Simulation summary

Crystal	Space group	Case	lab value	Theory	Remark	Result
NiFe4Zr	F-43m, cubic	-	-	r2SCAN	-	site moments (Zr) -0.53 μB; site moments (Fe) 2.55 μB; site moments (Ni) 0.78 μB
KHC3O2	P21/c, monoclinic	-	-	r2SCAN	-	rms displacement along one axis at 298 K (K) 0.155 Å; rms displacement along one axis at 298 K (H) 0.202 Å; rms displacement along one axis at 298 K (C) 0.139 Å; rms displacement along one axis at 298 K (O) 0.162 Å
InAu5Sr12	Immm, orthorhombic	-	-	r2SCAN	-	mean Bader basin volume (Sr) 28.9 Å³; mean Bader basin volume (Au) 47.1 Å³; mean Bader basin volume (In) 74.1 Å³
C16H18N2	P-1	-	-	r2SCAN+rVV10	-	electron density of states mass 4.7 m_e; effective density of conduction states at 300 K 2.6e+20 per cm³; distance to the next conduction band 1.86 eV; hole mass 1.4 m_e; hole density of states mass 4.6 m_e; effective density of valence states at 300 K 2.4e+20 per cm³
Co2FeMn	Fm-3m, cubic	-	-	r2SCAN	-	shear modulus 123 GPa; Young's modulus 306 GPa
In4NSb3	P3m1, trigonal	-	-	r2SCAN+SOC	-	calculated band gap 0.00 eV
Al2GaZnCa	I4mm, tetragonal	-	-	r2SCAN	-	reflectance (450 nm) 58 %; reflectance (550 nm) 60 %; reflectance (633 nm) 55 %; reflectance (650 nm) 54 %
Al2In2N3As	Cmm2, orthorhombic	-	-	r2SCAN	-	volume 15.4 Å³/atom
amorphous Sn71Mg22Ga7 oxide	-	-	-	r2SCAN+rVV10	a learned potential made the glass	harmonic heat capacity (500 K) 0.497 J/(g K); harmonic heat capacity (600 K) 0.514 J/(g K)
Sc2ZrTiO	P4/mmm	-	-	r2SCAN	-	largest spin moment within a sphere 1.07 μB
Sc3PdLi3O8	R-3m, rhombohedral	-	-	r2SCAN	-	mean Bader basin volume (Li) 3.2 Å³; mean Bader basin volume (Pd) 10.9 Å³; mean Bader basin volume (Sc) 8.3 Å³; mean Bader basin volume (O) 14.3 Å³
AlFe8Nb3	P3m1, trigonal	-	-	r2SCAN	-	bulk modulus 162 GPa
MgSc2O	R-3m	-	-	HSE12s	-	volume 17.1 Å³/atom
Fe2Al2BaO7	P63/m, hexagonal	at a pressure of 4.5 GPa	-	MACE-MPA-0 (machine-learned potential)	-	bulk modulus 129 GPa
Ni2AsSe2	P63/mmc	sheet, 4 layers	-	r2SCAN+D3(BJ)	-	cleavage energy 0.65 J/m2
NaGeBr3	R3c, rhombohedral	-	-	r2SCAN+rVV10	-	energy above hull 19 meV/atom; cohesive energy 2.97 eV/atom; density 3.76 g/cm³
ordered Zn0.25Cd0.75Se0.25Te0.75	Pmm2, orthorhombic	-	-	r2SCAN	-	lowest optical phonon at the zone centre (negative if imaginary) 30.86 cm⁻¹
Zn2Au9Ca3	Immm, orthorhombic	-	-	r2SCAN	-	plasma frequency 4.90 eV; rms Fermi velocity 7.49 ×10⁵ m/s; resistivity times mean free path 16.9 ×10⁻¹⁶ Ω m²; lowest plasma frequency 4.81 eV; highest plasma frequency 4.98 eV; resistivity times mean free path along best axis 16.3 ×10⁻¹⁶ Ω m²
vacancy-ordered double perovskite caesium hexachloroplatinate	Fm-3m, cubic	ε = +1.6% along [110], all other strain components zero	unstrained Cs2PtCl6 (Fm-3m): optical gap = 2.16 eV (powder)	DSH	-	calculated smallest direct gap 5.187 eV
PaNaO3	Pm-3m, cubic	-	-	r2SCAN+rVV10	-	density 6.22 g/cm³; energy above competing phases 123 meV/atom; cohesive energy 6.54 eV/atom
PtP2O6	Pmna	electrons	-	HSE06 + SOC	-	Seebeck coefficient at 300 K (doping 1e+18 per cm³) -699 μV/K; Seebeck coefficient at 300 K (doping 1e+19 per cm³) -500 μV/K; Seebeck coefficient at 300 K (doping 1e+20 per cm³) -303 μV/K; Seebeck coefficient at 300 K (doping 1e+21 per cm³) -117 μV/K
ordered Hf0.5Zr1.5C	P-6m2, hexagonal	-	-	r2SCAN	-	energy of formation -0.66 eV/atom
Bi2LaO4Br	P4/mmm, tetragonal	-	-	r2SCAN shifted to the HSE06 gap	-	calculated onset above band gap 1.04 eV; onset of direct absorption at 10 per μm 4.12 eV; direct absorption at 589 nm 0.00 per μm; efficiency of an ideal solar cell 0.5 μm thick by direct absorption 2.7 %
Cr2GaBiS6	P21/m, monoclinic	-	-	r2SCAN	-	electrons per atom (filled shells, Bi 6s) 1.9; band centre from the valence band top (filled shells, Bi 6s) -10.36 eV; electrons per atom (filled shells, Bi 6p) 2.2; electrons per atom (filled shells, Ga 4s) 1.0; band centre from the valence band top (filled shells, Ga 4s) -7.80 eV; electrons per atom (filled shells, Ga 4p) 1.7